DFT results

We ran r2SCAN+U on MgNi$_2$O$_3$ (space group Immm) and found that its magnetic moment is 0.0 μB per atom.
We ran r2SCAN on MgAl$_2$O$_4$ (space group P2/c) and found that its magnetic moment is 0.0 μB per atom.
We ran PBEsol on Fe$_4$SnC$_2$Se (space group P-6m2) and found that its magnetic moment is 0.5 μB per atom.
When NpAl2 (space group Fd-3m) is calculated with r2SCAN, the magnetic moment is 0.0 μB per atom. In the lab, it shows a saturation moment per atom of 0.4033 μB (bulk magnetization).
When GdIrSi (space group Pnma) is calculated with r2SCAN, the magnetic moment is 2.4 μB per atom.
When K3Pa2NpSe6 (space group C2/m) is calculated with r2SCAN+rVV10, the magnetic moment is 0.0 μB per atom.
When Pt4Cu3 (space group P63/mmc) is calculated with r2SCAN, the magnetic moment is 0.0 μB per atom.
When spinel MgNi$_2$O$_4$ is calculated with r2SCAN+rVV10, the magnetic moment is 0.3 μB per atom.